Simulation summary

r2SCAN predicts that NaPa$_3$O$_8$ (space group I4/mmm, no. 139) has an electronic dielectric constant of 5.37.

LDA (VWN) gives PbBrCl (space group Cmmm, no. 65) (superlattice with 1/1 periodicity) a CBM effective mass of 0.32 m_e.

PET-OMAD-S (machine-learned potential) gives Ca$_4$Te$_3$Se (space group Pm$\bar{3}$m, no. 221) a G$_H$ of 26.31 GPa, a Young's modulus (Voigt–Reuss–Hill average) of 63.84 GPa, a largest normal-mode wavenumber at the simulation cell's Brillouin-zone center of 191.1 cm^-1, a ΔH$_{mix}$ relative to CaSe (Fm$\bar{3}$m) and CaTe (Fm$\bar{3}$m) of 30.65 meV/atom, a Poisson's ratio (Voigt–Reuss–Hill average) of 0.213 and a polycrystalline longitudinal elastic wave velocity v$_l$ of 4.077 km/s.

rev-vdW-DF2 predicts that a sheet of 3R-NbS$_2$ (4 ML) has a mean density of states in a window of roughly ±0.2 eV centred on E$_F$ of 0.861 states/eV per atom.

PET-OMAD-S (machine-learned potential) predicts that rock-salt YSe (space group Fm$\bar{3}$m, no. 225) has a V/N of 23.0 A^3/atom. In experiments on YSe (Fm-3m), the volume is 23.76 Å³/atom (diffraction).

PBEsol+D3(BJ) predicts that HgInAlO$_4$(11$\bar{2}$0) (space group R3m, no. 160) (8.4 Å thin film) has a computed E$_g$ of 1.06 eV.

r2SCAN predicts that Cu$_3$Mg$_4$ThO$_{12}$ (space group Im$\bar{3}$, no. 204) (remark: the magnetic order is undecided) has a highest magnetic moment on any atom of 0.25 μ_B, a spontaneous magnetization of 0.17 T, an absolute spin polarisation at the Fermi level of 100 % and an energy gain of the FM state over the most stable alternative spin configuration of 4 meV per magnetic atom.

r2SCAN predicts that Ba2MgF6 (space group Fm-3m) has an electronic dielectric constant of 2.41, a frequency of the softest optical mode at the Brillouin-zone center of -48 cm^-1 and a highest zone-centre phonon wavenumber with the longitudinal-optical (LO) correction of 561 cm^-1.

rev-vdW-DF2 gives B2 ZrOs (remark: doubtful) an avg. Fermi velocity v$_F$ of 7.165 10⁵ m/s.

r2SCAN gives MgIn$_2$S$_4$ (space group I$\bar{4}$, no. 82) a V/N of 25.6 A^3/atom. In the lab, MgIn2S4 (Fd-3m) shows a volume of 21.80 Å³/atom (diffraction).

PBE+D3(BJ) gives a sheet of SnCuO$_2$ (space group P4mm, no. 99) (4 ML) (remark: doubtful) a mean density of states in a window of roughly ±0.2 eV centred on E$_F$ of 0.362 states/eV per atom.

r2SCAN gives K$_4$Pt$_3$O$_8$ (space group R$\bar{3}$m, no. 166) a calculated density of 7.02 g/cm^3 and an atomization energy per atom of 3.87 eV atom⁻¹.

LDA predicts that ZrSiC$_2$ (space group P6$_3$mc, no. 186) has a CBM effective mass of 0.48 m_e.

PET-OMAD-S (machine-learned potential) predicts that BaCa$_3$S$_4$ (space group Pm$\bar{3}$m, no. 221) has a v$_t$ (polycrystal) of 3.280 km/s and a θ$_D$ from elastic constants of 368.9 K.

r2SCAN gives GeB$_5$O$_7$F$_3$ (space group Cc, no. 9) a calculated density of 2.91 g/cm^3, a formation energy ΔE$_{cp}$ relative to the most competing phases of 7 meV/atom and an atomization energy per atom of 6.10 eV atom⁻¹.

HSE06 predicts that Na$_3$Dy$_2$(BO$_3$)$_3$ (space group Amm2, no. 38) (remark: 4f levels left out) has a computed E$_g$ of 5.64 eV.